Crystal  Space group  System  Method  Remark  Result  experiment
Zr$_2$Ru  Cmcm  -  r2SCAN  -  stiffness coefficient c$_{44}$ 77.5 GPa; stiffness coefficient c$_{55}$ 43.0 GPa; stiffness coefficient c$_{66}$ 67.9 GPa  -
Ca$_2$NpF$_8$  I4/mmm  -  r2SCAN  -  energy above the convex hull 50 meV/atom; cohesive energy (E$_{coh}$) 5.52 eV atom⁻¹; density 4.74 g cm⁻³; SOC-corrected formation energy -4.103 eV atom⁻¹  -
2H-NbS2  P63/mmc  -1.2% biaxial strain in the (0001) plane  r2SCAN+D3(BJ)  without LO-TO splitting  highest optical phonon frequency at Γ 421 1/cm  unstrained NbS2 (3-layer polytype, R3m): highest zone-centre phonon = 450 cm⁻¹ (Raman spectroscopy)
Sr$_3$Ag$_2$Fe$_2$O$_5$Se$_2$  I4/mmm  -  r2SCAN  -  vibrational free energy F$_{vib}$ at T = 50 K 40 meV/atom; vibrational free energy F$_{vib}$ at T = 100 K 36 meV/atom; vibrational free energy F$_{vib}$ at T = 200 K 19 meV/atom; vibrational free energy F$_{vib}$ at T = 600 K -134 meV/atom; vibrational free energy F$_{vib}$ at T = 1000 K -358 meV/atom  -
TiNbAlC  P$\bar{3}$m1  -  r2SCAN  -  formation energy from the elements -0.7 eV atom⁻¹  -
MgCN$_2$  R$\bar{3}$m  -  PET-OMat-S (machine-learned potential)  -  V/N 11 Å³ per atom  -
Sr$_4$BiSbO  Cmcm  -  r2SCAN+rVV10  -  V/N 31 Å³ per atom  -
Cs$_2$PuBr$_5$Cl  I4mm  -  r2SCAN+rVV10 shifted to the HSE06 gap  -  refractive index for 589 nm light polarised normal to the c axis 1.97; refractive index along the c axis at 589 nm 1.95  -
film of BN (100) (F$\bar{4}$3m) on K$_2$PtS$_2$ (001) (Immm)  -  -  r2SCAN+rVV10  -  W$_{sep}$ 0.80 J m⁻²; shortest film–substrate distance 2.17 angstrom; interface dipole potential 4.15 eV  -
K(110) on Ga-ended Ti2GaC(0001) (211 MAX structure)  -  -  r2SCAN+rVV10  -  W$_{sep}$ 0.87 J m⁻²; work of adhesion (lesser of the work of separation and twice the metal surface energy) 0.26 J m⁻²; Young's contact angle 0 deg; equilibrium interfacial distance d$_0$ 2.52 angstrom  -
SnAgLa3S7  P63  -  r2SCAN + SOC  -  r2SCAN E$_g$ w/ SOC 2.38 eV  -
Pb$_2$Ti$_3$O$_8$  C2/m  -  GW (G0W0@r2SCAN)  -  calculated band-gap energy 3.2 eV  -
Cu3Co4ZrO12  Im-3  -  r2SCAN+U  -  stiffness coefficient c$_{11}$ 426 GPa; stiffness coefficient c$_{12}$ 159 GPa; stiffness coefficient c$_{44}$ 118 GPa  -
ScTi$_3$Sn$_2$N$_2$  P3m1  -  r2SCAN  -  reflectivity (450 nm) 46 %; reflectivity (550 nm) 52 %; reflectivity (633 nm) 52 %; reflectivity (650 nm) 52 %  -
monoclinic Ga$_2$O$_3$  -  (V$_{\mathrm{Ga}}$ + S$_{\mathrm{O}}$) complex  r2SCAN  S_O–v_Ga(+3) can rearrange into a lower defect; S_O–v_Ga can rearrange into a lower defect  metastable trap level E$_t$ − E$_v$ (4+/3+) -0.02 eV; metastable trap level E$_t$ − E$_v$ (3+/2+) 2.38 eV  -
CoNi$_3$Ga$_4$Ge$_4$  I$\bar{4}$2m  uniaxial strain ∥ [110]: -2.4%  TASK  -  calculated band-gap energy 0.0 eV  -
C$_{12}$H$_{12}$N$_2$O$_2$  P2$_1$/c  -  r2SCAN+rVV10  -  EFG tensor eigenvalue V$_{zz}$ for O 16.2 ×10²¹ V/m²; asymmetry parameter η of the O EFG tensor 0.90; absolute value of the nuclear quadrupole coupling constant of oxygen 10.0 MHz; highest O NQR frequency 2.69 MHz; EFG tensor eigenvalue V$_{zz}$ for N -8.33 ×10²¹ V/m²; asymmetry parameter η of the N EFG tensor 0.23  -
Cs$_3$MnCl$_5$  I4/mcm  -  PET-OMat-S (machine-learned potential)  -  isotropic shear modulus μ (Hill approximation) 5.52 GPa; VRH-averaged elastic modulus E 14.14 GPa; single-crystal elastic constant C11 15.11 GPa; single-crystal elastic constant C12 6.90 GPa; single-crystal elastic constant C13 9.07 GPa; single-crystal elastic constant C33 17.78 GPa  -
SrCuAlGe$_2$  I$\bar{4}$m2  -  r2SCAN  -  orbital-resolved DOS at E$_F$ for Sr 4d (eV⁻¹ per Sr atom) 0.27; orbital-resolved DOS at E$_F$ for Cu 3d (eV⁻¹ per Cu atom) 0.12; orbital-resolved DOS at E$_F$ for Al 3p (eV⁻¹ per Al atom) 0.17; orbital-resolved DOS at E$_F$ for Ge 4s (eV⁻¹ per Ge atom) 0.11; orbital-resolved DOS at E$_F$ for Ge 4p (eV⁻¹ per Ge atom) 0.26  -
Ca$_3$Ag$_2$Cu  Cmmm  -  LAK  -  calculated band-gap energy 0.0 eV  -
Ag$_2$CuPS$_4$  I$\bar{4}$  -  r2SCAN  -  calculated E$_g$ (direct) 1.610 eV  -
Cd$_4$Pd$_6$SnPb  C2/m  -  PET-OMat-S (machine-learned potential)  -  isotropic shear modulus μ (Hill approximation) 22.39 GPa; VRH-averaged elastic modulus E 62.53 GPa; ν$_{VRH}$ 0.396; longitudinal sound velocity v$_l$ (polycrystalline) 3.486 km s⁻¹; S-wave velocity of the polycrystalline material 1.445 km s⁻¹; elastic-constant Debye temperature T$_D$ 184.9 K  -
film of LaMg (100) (Pm$\bar{3}$m) on TiAl$_3$ (001) (I4/mmm)  -  -  r2SCAN+rVV10  -  W$_{sep}$ 2.17 J m⁻²; shortest film–substrate distance 2.79 angstrom; V$_{CPD}$ -1.81 eV  -
AuTa3N  Cmcm  -  r2SCAN  -  unscreened Drude plasma energy 3.01 eV; minimum Drude plasma frequency over polarization directions 2.74 eV; position of the lowest plasmon resonance 17.24 eV; solar absorptance of an opaque sample 44 %; daylight transmission at 10 nm thickness 21 %; bandwidth of hyperbolic dispersion 0.00 eV  -